{"formula": "Zr5Sn3 (D8_8 type, P63/mcm, 16 atoms per cell, single crystal, X-ray diffraction)", "source": "experimental", "volume of the conventional unit cell": "358.3 Å³, or 22.39 Å³ per atom"}
{"formula": "Ba2MnTe3 (Pnma, 24 atoms per cell, diffraction)", "source": "experimental", "volume of the conventional unit cell": "872.6 Å³, or 36.36 Å³ per atom"}
{"formula": "SiN2 (Pa-3, Z = 4)", "source": "experimental", "volume of the conventional unit cell": "87.35 Å³, or 7.28 Å³ per atom"}
{"formula": "Yb2CdS4 (Fd-3m, 56 atoms per cell, diffraction)", "source": "experimental", "volume of the conventional unit cell": "1357 Å³, or 24.24 Å³ per atom"}